First-principles data

K3MgNp2O9 in P-3m1 was studied in r2SCAN meta-GGA, where its atomic volume equals 14.3 Å³/atom.
Within MS2, CsCl-type CoSi in Pm-3m is found to have an atomic volume of 10.6 Å³/atom.
BaCuS3 in P21/c was studied in r2SCAN meta-GGA, where its atomic volume equals 24.6 Å³/atom.
Within DFT (PBEsol), TiPd in P4/mmm is found to have an atomic volume of 15.3 Å³/atom. In the lab, TiPd (Pm-3m) shows a volume of 16.08 Å³/atom (diffraction).
KLuTe2 in R-3m was studied in vdW-DF-cx+U, where its atomic volume equals 33.5 Å³/atom.
Within vdW-DF, AuCu2S2 in I4/mmm is found to have an atomic volume of 18.9 Å³/atom.
Within HSE06 hybrid DFT, InGa4Sb5 in I-4m2 is found to have an atomic volume of 30.1 Å³/atom.
Within DFT (PBEsol), TaNb in R-3m is found to have an atomic volume of 18.1 Å³/atom.
Within HSE06 hybrid DFT, cubic GaSb is found to have an atomic volume of 28.9 Å³/atom.
InGa3As4 in Pmm2 was studied in AM05, where its atomic volume equals 24.6 Å³/atom.
Ta4W2Ti3 in P-3m1 was studied in MS0, where its atomic volume equals 16.7 Å³/atom.
Within r2SCAN meta-GGA, Mg2Pt5Sb in Pbam is found to have an atomic volume of 15.9 Å³/atom.